Computed values

compound  space group  method  volume [Å³/atom]  observed
Tl5Cu14Se10  C2/m  r2SCAN meta-GGA  20.0  volume = 20.10 Å³/atom (293 K, diffraction)
Cs2Rb2Sb2O5  Cm  r2SCAN+rVV10  24.7  -
ScAgTe2  P-3m1  rev-vdW-DF2  25.9  -
Y4SnPTe2  P2/m  r2SCAN+rVV10  27.8  -